Simulation summary

## tetragonal Sr2MgWO6
r²SCAN results
band gap at 300 K in r2SCAN: 2.79 eV
lab value: optical gap = 3.6 eV (at room temperature, from the onset of optical absorption)